Simulation summary

r2SCAN run on MgZnSeS (R3m, rhombohedral) finished: electron Fröhlich coupling constant = 0.585, polaron binding energy E_pol (electron) = 24 meV, polaronic electron mass = 0.20 m0, Fröhlich polaron coupling constant for holes = 1.24, hole polaron binding energy = 51 meV, m_pol (holes) = 1.0 m0
PBEsol run on KSnH (Ama2, orthorhombic) finished: frequency of the lowest Γ-point optical mode (negative values denote imaginary frequencies) = 42.10 1/cm
r2SCAN run on LiPtF5 (C2/c, monoclinic) finished: E_above_hull = 44 meV per atom, cohesive energy per atom = 3.65 eV/atom, density = 5.27 g cm⁻³, formation energy with SOC = -2.004 eV/atom
r2SCAN+U run on Fe10O11 (P-1) finished: C44 = 62.5 GPa, C55 = 68.1 GPa, C66 = 66.6 GPa, C14 = -8.6 GPa, C15 = -8.9 GPa, C16 = 16.7 GPa
r2SCAN run on PdBe5 (F-43m, cubic) finished: ΔEf = -0.32 eV/atom
r2SCAN run on HoRh6Ge4 (P-6m2, hexagonal) finished: bulk modulus B = 199 GPa
LDA run on NbSn2 (I4/mcm) finished: density of states within about 0.2 eV of the Fermi energy = 0.662 states/eV per atom
r2SCAN+rVV10 run on NdNpO2I2 (P4mm) (remark: 4f levels left out) finished: E_above_hull = 27 meV per atom, density = 7.37 g cm⁻³, net moment of the non-4f electrons = 0.00 μB per formula unit
r2SCAN run on beta-Ti3Au (Pm-3n), (210) surface finished: E_surf = 2.12 J/m²
HSE06 run on EuDyCuS3 (Pnma, orthorhombic), (100) face, top layer S, then Dy and S, from the bulk band edges (remark: 4f levels left out) finished: surface ionisation energy = 5.33 eV
r2SCAN+U run on Eu2GdUO6 (Fm-3m, cubic) finished: volume = 16.5 Å³/atom
r2SCAN+rVV10 with HSE06 band edges run on cubic BaO(100)/cubic CaSe(100) heterostructure finished: valence band lineup (film measured from the substrate) = 0.101 eV, conduction band lineup (film measured from the substrate) = 0.482 eV
r2SCAN run on alpha-U finished: volume = 19.6 Å³/atom [lab value: volume = 20.58 Å³/atom (diffraction)]
r2SCAN+U run on BaCuFeO3 (I4mm) finished: ΔEf = -1.73 eV/atom
HSE06 with spin–orbit coupling run on Cu2ZnTiS4 (I-42m, tetragonal) finished: Seebeck coefficient at zero doping and T = 900 K = -217 uV/K
r2SCAN with HSE06 band edges run on Ba4PtTi2O10 (Cmce, orthorhombic), native oxygen interstitial (O_i) (remark: further charges may be stable) finished: PL band width W(300 K) for hole capture by the -2 state = 0.50 eV
r2SCAN+rVV10+SOC run on Pt3BiSb2 (Cmcm, orthorhombic) finished: density of states within about 0.4 eV of the Fermi energy = 0.451 states/eV per atom
r2SCAN+rVV10 with HSE06 band edges run on KNdS2 (R-3m, rhombohedral), neodymium-site vacancy (VNd) (remark: further charges may be stable) finished: N_unpaired (excluding 4f, q = +3) = 0.00, N_unpaired (excluding 4f, q = +1) = 0.00, N_unpaired (excluding 4f, q = -2) = 1, N_unpaired (excluding 4f, q = -3) = 0.00
r2SCAN with spin–orbit coupling run on MgZn4Te5 (P3m1, trigonal), conduction-band electrons finished: Seebeck coefficient S at T = 600 K and doping concentration 1e+18 cm⁻³ = -373 uV/K, Seebeck coefficient S at T = 600 K and doping concentration 1e+19 cm⁻³ = -200 uV/K, Seebeck coefficient S at T = 600 K and doping concentration 1e+20 cm⁻³ = -99 uV/K
r2SCAN+U run on CeUO4 (R-3m, rhombohedral) finished: E_above_hull = 0.0 meV per atom, density = 8.91 g cm⁻³
r2SCAN run on LaAgIn2 (Cmcm, orthorhombic), (001) face, top layer a half-occupied layer of In, then In finished: vacuum work function = 4.24 eV
r2SCAN run on PbGd2Si2S8 (Cc, monoclinic) finished: E_above_hull = 0.0 meV per atom, cohesive energy per atom = 4.77 eV/atom, density = 4.58 g cm⁻³, formation energy with SOC = -1.378 eV/atom [lab value: PbGd2Si2S8 (R-3c): density = 4.663 g/cm³ (powder, calculated from lattice parameters)]
r2SCAN+U run on α-TiO, absolute temperature 300 K finished: cubic force at classical thermal amplitudes (% of harmonic) = 14, 100 × τ_4ph⁻¹/τ_total⁻¹ for heat-carrying modes = 3, percentage of lattice thermal conductivity from wave-like tunnelling = 1
r2SCAN, harmonic run on ZrCoGa (P-62m, hexagonal) finished: highest frequency in the r²SCAN phonon dispersion = 257 1/cm, r2SCAN frequency of the softest cell-doubling mode (imaginary shown as negative) = 74 1/cm, r2SCAN ratio of the top to the bottom of the first phonon gap (1 if gapless) = 1, r2SCAN harmonic volumetric specific heat at 298 K = 2.515 MJ/(m³·K)